- orthorhombic MnFe14Ga [Cmmm]: r2SCAN states at the Fermi level per eV per atom of its element (Mn 3d) 0.95, states at the Fermi level per eV per atom of its element (Fe 3d) 0.64, states at the Fermi level per eV per atom of its element (Ga 4s) 0.060, states at the Fermi level per eV per atom of its element (Ga 4p) 0.23
- MgHg2Se3 [Imm2], temperature: 300, doping: 20: r2SCAN ratio of the best axis's peak power factor with electrons at 300 K to the worst axis's at that doping 1.2, complexity factor with 10²⁰ holes per cm³ at 300 K 1.8, ratio of the best axis's peak power factor with holes at 300 K to the worst axis's at that doping 2.0
- hexagonal LaCuAs [P63/mmc], in the unit cell of LaAgAs: HSE06 lowest optical phonon at the zone centre (negative if imaginary) 82.04 cm⁻¹
- monoclinic Ba3Si2P4 [C2/c]: r²SCAN+rVV10 shifted to the HSE06 gap refractive index at 589 nm (along b) 3.64, refractive index at 589 nm (perpendicular to the bc plane) 3.51, refractive index at 589 nm (along c) 3.99
- monoclinic Au5Al3 [Cm]: r2SCAN states at the Fermi level per eV per atom of its element (Au 5d) 0.058, states at the Fermi level per eV per atom of its element (Al 3p) 0.26
- NaGeOsO5 [C2/c]: HSE06 calculated band gap 2.33 eV
- rhombohedral LaScP2(11-20) surface [R-3m], thickness t = 11.9 Å: LDA work function 3.83 eV
- rhombohedral Cu2MnCr3Se8 [R-3m]: r2SCAN plasma frequency 2.03 eV, rms Fermi velocity 3.32 ×10⁵ m/s, resistivity times mean free path 41.2 ×10⁻¹⁶ Ω m², lowest plasma frequency 2.02 eV, highest plasma frequency 2.05 eV, resistivity times mean free path along best axis 40.9 ×10⁻¹⁶ Ω m²
- trigonal TlPbLaBr6 [P-31c]: r²SCAN+rVV10 field gradient Vzz (Tl) 2.76 ×10²¹ V/m², field gradient's asymmetry (Tl) 0.00, field gradient Vzz (Pb) 2.07 ×10²¹ V/m², field gradient's asymmetry (Pb) 0.00, field gradient Vzz (La) 1.33 ×10²¹ V/m², field gradient's asymmetry (La) 0.00
- hexagonal Ti4GeN3 [P63/mmc]: r2SCAN colour CIELAB (L*) 87, colour CIELAB (a*) -5, colour CIELAB (b*) 12, colour CIELAB (C*) 13
- CeIr2B2C [I4/mmm]: r2SCAN plasma frequency 2.11 eV, rms Fermi velocity 2.98 ×10⁵ m/s, resistivity times mean free path 37.1 ×10⁻¹⁶ Ω m², lowest plasma frequency 1.87 eV, highest plasma frequency 2.23 eV, resistivity times mean free path along best axis 33.6 ×10⁻¹⁶ Ω m²
- tetragonal SnSi7 [I-42m], (001) in-plane biaxial strain of -2%: r2SCAN energy relative to the unstrained cell 9.170 meV/atom, mean in-plane stress, positive in tension -3.476 GPa
- high-temperature lanthanum borate, silicon at the boron position (Si_{B}), Δμ at the growth limit of lowest defect ΔHf: r²SCAN with HSE06 band edges formation energy with Fermi level in mid gap 1.15 eV
- Ag2(NO3)Cl [Pnma]: r²SCAN+rVV10 calculated band gap 1.99 eV
- cubic TaRu7 [Fm-3m]: MS2 density of states within about 0.2 eV of the Fermi level 0.964 states/eV per atom
- tetragonal MgInRhO4 [P4122], T/K = 600: r2SCAN median free path (heat carriers) 67 nm, median speed (heat carriers) 3.3 km/s, median lifetime (heat carriers) 21 ps
- AsS5F [P1]: r²SCAN and r²SCAN+rVV10 (remark: signs depend on the cell's orientation) Pockels coefficient (r31) -3.12 pm/V, Pockels coefficient (r53) -3.06 pm/V, Pockels coefficient (r51) -2.09 pm/V, Pockels coefficient (r33) -2.08 pm/V, Pockels coefficient (r32) 1.97 pm/V, Pockels coefficient (r13) -1.20 pm/V
- cubic MnFeCoSi [F-43m]: r²SCAN + SOC orbital moments (spins along a, Mn) 0.020 μB, orbital moments (spins along a, Fe) 0.032 μB, orbital moments (spins along a, Co) 0.056 μB
- monoclinic Co5Cu [P2/m], (010) in-plane biaxial strain of +1.5%: PET-OMat-S (machine-learned potential) energy relative to the unstrained cell 5.223 meV/atom, mean in-plane stress, positive in tension 5.008 GPa
- cubic Ba2EuSbO6 [Fm-3m]: PBE+D3 volume 15.5 Å³/atom [observed: volume 15.29 Å³/atom (diffraction)]
- L12 ScRh3 (111) grown on trigonal SnS2 (0001): r²SCAN+rVV10 (remark: this method failed a lab check: work of separation) work of separation 2.14 J/m²
- beta-aluminum titanate [Cmcm]: GW (G₀W₀@r²SCAN) calculated least direct gap 5.96 eV, quasiparticle weight at valence top 0.78, quasiparticle weight at conduction bottom 0.75
- tetragonal Pd15Ga4Bi [P4/mmm]: r2SCAN states at the Fermi level per eV per atom of its element (Pd 4d) 0.68, states at the Fermi level per eV per atom of its element (Ga 4s) 0.20, states at the Fermi level per eV per atom of its element (Ga 4p) 0.17, states at the Fermi level per eV per atom of its element (Bi 6s) 0.028, states at the Fermi level per eV per atom of its element (Bi 6p) 0.23
- orthorhombic BaSrInSn [Amm2]: r2SCAN electrons per atom (filled shells, Ba 5p) 6.0, band centre from the Fermi level (filled shells, Ba 5p) -13.92 eV, electrons per atom (filled shells, In 5s) 1.5, band centre from the Fermi level (filled shells, In 5s) -5.06 eV, electrons per atom (filled shells, In 5p) 2.8, band centre from the Fermi level (filled shells, In 5p) -1.38 eV
- rhombohedral BaSr(SeO4)2 [R-3]: r2SCAN quadrupole coupling size (Sr) 8.91 MHz, highest NQR line (Sr) 1.49 MHz, field gradient Vzz (Se) -0.93 ×10²¹ V/m², field gradient's asymmetry (Se) 0.00
- tetragonal LaFe2Ge2 [I4/mmm], +1.6% uniaxial strain parallel to [100]: MACE-MPA-0 (machine-learned potential) lowest optical phonon at the zone centre (negative if imaginary) 82.08 cm⁻¹
- orthorhombic Hf3B4(011) surface [Immm], terminated by half a layer of Hf over Hf and B: r2SCAN surface energy 3.55 J/m2
- orthorhombic Y6CoTe2 [Amm2]: r²SCAN+rVV10 electrons per atom (filled shells, Te 5p) 4.4, band centre from the Fermi level (filled shells, Te 5p) -4.41 eV
- vertical PtS2/Mo0.75W0.25S2 heterostructure of monolayers: r²SCAN+rVV10 binding energy 16.1 meV/Å², spacing 3.39 Å, interface dipole 0.00538 eV
- amorphous In88Zn12 oxide: r²SCAN+rVV10 (remark: a learned potential made the glass) electronic dielectric constant 4.61, static dielectric constant 16.4
- TiCr3Ni12 [P4/mmm]: r²SCAN + SOC spin magnetisation 0.44 T
- cubic Rb2InBiI6 [Fm-3m]: HSE06 volume 49.9 Å³/atom